Bi2In3S7 (Cmc21), at 300 K by r²SCAN+rVV10 (remark: metallic, and in good metals electrons carry most of the heat; the lattice part leaves out scattering by electrons, so may be too high) -> lattice thermal conductivity along the a axis within a single 100 nm grain 0.58 W/mK, intragrain lattice thermal conductivity along b for a grain size of 100 nm 0.77 W/mK, lattice thermal conductivity along the c axis within a single 100 nm grain 0.76 W/mK
GaAl (I41/amd) by r²SCAN -> absorption cross section per unit volume of a small sphere in water from 400 to 700 nm 1.8 μm²/μm³, absorption cross section per unit volume of a small sphere in water from 700 to 1350 nm 0.76 μm²/μm³
AgLaO8W2 (P-1) by r²SCAN -> dNN(W–O) 1.77 angstrom, dNN(Ag–O) 2.22 angstrom, dNN(La–O) 2.39 angstrom
P63/mmc Ti2AlN(10-10) on Pnma GeS(100) by r²SCAN+rVV10 -> smallest cross-interface atomic separation 2.23 angstrom, interface dipole (ID) 0.132 eV
Au2MoTa (Pmmm) by LDA (remark: doubtful: it includes the strain energy of another functional's geometry) -> heat of formation 0.07 eV/atom
SrCuInS3 (P21/m), Cu on In's site, in the growth that favours it most by r²SCAN with HSE06 band edges (remark: further charges may be stable) -> defect formation energy at mid-gap 0.38 eV
primitive tetragonal B4Rh4Y by r²SCAN -> phonon cutoff frequency 752 cm-1, centroid of the phonon DOS 292 cm-1, Debye temperature from the mean lattice vibrational frequency 561 K, largest gap in the vibrational density of states (VDOS) 144 cm-1, ZPE 54.4 meV atom⁻¹, specific isochoric heat capacity cv at T = 298 K 0.340 J/g·K [experiment: Debye temperature = 505 K (calorimetric, low-temperature specific heat)]
Co4ZrNbGe4 (Cmmm) by SCAN (remark: doubtful: it includes the strain energy of another functional's geometry) -> enthalpy of mixing ΔH_mix from the I4/mmm end members Co2ZrGe2 and Co2NbGe2 1.963 meV atom⁻¹
L21 AlCrFe2 by r²SCAN -> chroma in the L*a*b* color space 4, L* 79, color coordinate a* 4, CIELAB b* -2, minimum principal-axis plasma energy ħω_p,min 2.49 eV, ratio of the two largest principal plasma energies (smaller/larger) 1
CuO7Rb4Si2 (P-1), T = 300 K by r²SCAN -> median free path ℓ of the phonons that carry heat 3.7 nm, median group velocity of heat-carrying phonons 2.1 km/s
6H-perovskite Ba3BiIr2O9 by r²SCAN -> Ir 5d orbital occupancy per atom 6.5, iridium 5d band centre (filled states only, valence band top at zero) -4.09 eV, O 2p orbital occupancy per atom 5.0, oxygen 2p band centre (filled states only, valence band top at zero) -3.52 eV
InMnPt2 (I4/mmm) by r²SCAN -> μ_0M_s 0.80 T, degree of spin polarisation at the Fermi energy -23 %
CuNiO2 (I4_122) by HSE06 -> volume per atom 10.3 A^3/atom
Sr4MnTiO8 (Cmmm) by r²SCAN+U and HSE06 -> static εr 24.9
Rh3V2O10 (P42/mnm) by r²SCAN (remark: the magnetic order is undecided) -> net magnetic moment μ 0.07 Bohr magnetons per atom
BaCu4As2 (R-3m) by PBEsol -> mass per unit volume 7.42 g/cm³, decomposition energy ΔEd (compound minus competing phases) 44 meV atom⁻¹, density of states at the Fermi energy 0.32 per eV per atom